{"compound": "KZrPO5", "space_group": "C2/c", "system": "on the lattice of AgZrPO5", "method": "r2SCAN+D3(BJ)", "mean electronic dielectric constant ε∞": 3.238, "directionally averaged long-wavelength refractive index": 1.800}
{"compound": "Ca6HN6Tc2", "space_group": "No. 148", "method": "r²SCAN", "volume magnetization μ0M [T]": 0.028, "degree of spin polarisation at the Fermi energy [%]": 6}
{"compound": "h-thulium manganite", "method": "r2SCAN+U", "Pugh ratio (K/G)": 2.17, "vl [km/s]": 6.16, "vt [km/s]": 3.29, "Debye sound velocity vD [km/s]": 3.67, "T_Debye [K]": 478, "κph,min [W/(m·K)]": 1.4}
{"compound": "BiPaSe4", "space_group": "No. 10", "method": "r2SCAN+rVV10", "energy per unit area required to peel a layer from the bulk [meV/Å²]": 15.7, "layer exfoliation energy (ΔE_exf) [meV/atom]": 78, "monolayer ionization energy [eV]": 6.43}
{"compound": "Ge2La6MgS14", "space_group": "No. 143", "system": "holes", "method": "r2SCAN with spin–orbit coupling", "maximum power factor per unit relaxation time (PF/τ) at 300 K [×10¹⁰ W/(m K² s)]": 4.3, "maximum power factor per unit relaxation time (PF/τ) at 600 K [×10¹⁰ W/(m K² s)]": 11, "maximum power factor per unit relaxation time (PF/τ) at 900 K [×10¹⁰ W/(m K² s)]": 15}
{"compound": "C5H2Br2S3", "space_group": "No. 14", "method": "r2SCAN+rVV10", "average volume per atom [Å³ per atom]": 17.3, "experiment": "volume 17.59 Å³/atom (120 K, diffraction)"}
{"compound": "Mg3O6W", "space_group": "No. 148", "method": "r²SCAN", "single-axis rms displacement u_rms (Mg, 0 K) [Å]": 0.051, "single-axis rms displacement u_rms (W, 0 K) [Å]": 0.028, "single-axis rms displacement u_rms (O, 0 K) [Å]": 0.055}
{"compound": "Ta5Co", "space_group": "P2/m", "method": "EAM (force field)", "Γ-point frequency of the computational cell's topmost phonon branch [cm⁻¹]": 178.1}
{"compound": "Li7Nb12N24", "space_group": "P-1", "method": "r²SCAN", "DOS within ~0.4 eV of EF [states/eV per atom]": 0.154, "arithmetic mean of the Voigt and Reuss shear moduli [GPa]": 43.10, "aggregate Young's modulus Y (VRH) [GPa]": 111.6, "Hill-averaged Poisson ratio": 0.295, "polycrystalline longitudinal sound velocity [km/s]": 5.566, "polycrystalline shear wave velocity [km/s]": 3.000}
{"compound": "Nb3O24Sc11", "space_group": "No. 1", "system": "Sc self-interstitial (Sc_i)", "method": "r2SCAN with HSE06 band edges", "remark": "further charges may be stable", "number of unpaired electrons (q = +3)": 0.00, "number of unpaired electrons (q = +2)": 1, "number of unpaired electrons (q = +1)": 2}
{"compound": "AlBa2In4Mg3", "space_group": "No. 21", "system": "Sn-for-Mg substitution (Sn_Mg) (4-fold site), 1 in every 9 substituted", "method": "vdW-DF-C09", "DOS within ~0.4 eV of EF [states/eV per atom]": 0.425}
{"compound": "C16H14CuO6", "space_group": "P21/c", "method": "r2SCAN+rVV10", "formation energy per atom [eV atom⁻¹]": -0.33}
{"compound": "LiBeP", "space_group": "P4/nmm", "system": "Li on Be's site, in the growth that favours it most", "method": "r2SCAN with HSE06 band edges", "midgap formation energy [eV]": 0.00}
{"compound": "Tl2S", "space_group": "R3", "method": "MS2", "lattice parameter along the a axis [Å]": 12.220, "c lattice constant [Å]": 18.012, "experiment": "a = 12.2, c = 18.17 Å (distorted anti-CdI2 type, synthetic)"}
{"compound": "Al8CuY2", "space_group": "No. 123", "method": "r²SCAN", "density of states at the Fermi level [per eV per atom]": 0.33}
{"compound": "K4Sm3TbTe8", "space_group": "No. 166", "method": "r2SCAN+rVV10", "formation energy per atom [eV atom⁻¹]": -1.67}
{"compound": "GeO", "space_group": "Pmn21", "method": "r2SCAN and r2SCAN+rVV10", "largest component of the Pockels tensor [pm/V]": 4.56, "maximum n³r [pm/V]": 72.5, "highest n³r normalized by the relative permittivity in the field direction [pm/V]": 6.33}
{"compound": "PtAu2", "space_group": "C2/m", "method": "HSE06", "theoretical bandgap energy [eV]": 0.00}
{"compound": "GdNaSe2", "space_group": "No. 166", "method": "r2SCAN+rVV10", "average volume per atom [Å³ per atom]": 25.6}
{"compound": "WC-type niobium mononitride", "system": "+1.5% shear, axes [11-20] and [1-100]", "method": "PBEsol", "softest optical mode frequency at q = 0 (negative if unstable) [cm⁻¹]": 522.5}
{"compound": "BaCuS3Sm", "space_group": "No. 63", "method": "r2SCAN shifted to the HSE06 gap", "remark": "4f levels left out", "theoretical absorption onset relative to the band gap [eV]": 0.58, "absorption threshold for vertical transitions at α = 10 μm⁻¹ [eV]": 3.81, "direct absorption coefficient at 589 nm [per μm]": 0.00, "theoretical maximum power conversion efficiency of a 0.5 μm thick solar cell from direct absorption [%]": 7.3}
{"compound": "CaGeSeO6", "space_group": "P312", "system": "(11-20) surface, 4.9 Å film", "method": "HISS+SOC", "theoretical bandgap energy [eV]": 5.56}
{"compound": "GaNdPt", "space_group": "No. 62", "method": "r²SCAN", "density of states at the Fermi level [per eV per atom]": 0.54}
{"compound": "wurtzite boron arsenide", "space_group": "No. 186", "system": "-0.5% biaxial strain parallel to (10-10)", "method": "r²SCAN", "E_strain [meV/atom]": 0.861, "mean biaxial stress (tension positive) [GPa]": -1.949}